Calculated properties

LiCl(110) (rock salt structure) with a V(110) overlayer
functional: r2SCAN+rVV10 with HSE06 band edges
E_c − E_F at the interface: 2.39 eV

TbVO4 (space group I41/amd)
functional: r2SCAN0
cell volume per atom: 13.2 Å3/atom
expt.: volume = 13.58 Å³/atom (diffraction)

Sr4HfN4 (space group P-1)
functional: r2SCAN meta-GGA
stiffness matrix element C45: 2.3 GPa
stiffness matrix element C46: -1.6 GPa
stiffness matrix element C56: -0.9 GPa

RuF2Cl2 (space group Cmmm), same cell size and shape as RuF2Br2
functional: PBEsol+DMFT
largest long-lived d-shell local moment in the paramagnetic state: 1.855 μ_B
largest instantaneous d-shell magnetic moment: 2.188 μ_B

CdHf(BO3)2 (space group R-3)
functional: r2SCAN meta-GGA
O NQCC (absolute value): 3.70 MHz
maximum oxygen nuclear quadrupole resonance (NQR) frequency: 1.02 MHz

In2PbI6 (space group R3)
functional: r2SCAN+rVV10
directionally averaged hole effective mass (harmonic mean): 2.704 m₀

Ti6MoRh5 (space group Cmmm)
functional: r2SCAN meta-GGA
L* value: 80
a*: -1
b* (CIELAB color): 1
colour coordinate C* (CIELAB): 1

CsCuSe (space group P63/mmc)
functional: HSE12
theoretical min. direct gap: 1.721 eV
median optical excitation energy: 6.288 eV

C22H18O8Zn (space group C2)
functional: r2SCAN+rVV10
electric field gradient V_zz at Zn: -4.09 ×10²¹ V/m²
quadrupole asymmetry parameter for zinc: 0.48
Zn NQCC (absolute value): 12.1 MHz
maximum zinc nuclear quadrupole resonance (NQR) frequency: 3.48 MHz

Y2Ni2Ag (space group Cmmm)
functional: r2SCAN meta-GGA
ρλ along the worst axis: 14.5 ×10⁻¹⁶ Ω m²

MgBeSe2 (space group P3m1), (11-20) facet, 11.6 Å thick film
functional: DFT-LDA
remark: doubtful: it includes the strain energy of another functional's geometry
specific surface energy: 0.40 J/m²

Na2HgCdBr6 (space group R3)
functional: r2SCAN+rVV10
ΔE_hull: 45 meV per atom
E_coh: 2.47 eV per atom
calculated density: 4.88 g cm⁻³
formation energy E_f calculated with spin–orbit coupling (SOC): -1.146 eV per atom

MgAuIn (space group P-62m)
functional: r2SCAN meta-GGA
average volume of magnesium atoms by Bader partitioning: 6.7 Å³
average volume of gold atoms by Bader partitioning: 30.9 Å³
average volume of indium atoms by Bader partitioning: 23.0 Å³

silver zinc tin sulfide (space group Pc), +0.75% equibiaxial strain in (001)
functional: PET-MAD-S 1.6 (machine-learned potential)
remark: without LO-TO splitting
highest Γ-point phonon frequency: 333 1/cm

NbTi2MoB4 (space group Amm2)
functional: PET-MAD-S 1.6 (machine-learned potential)
bulk modulus B: 207 GPa

GaAl3N4 (space group Pmn21), interstitial H
functional: HSE06 hybrid DFT
charge-state transition level (+/−) referenced to the VBM: 3.14 eV
charge-state transition level (+/−) under the CBM: 1.82 eV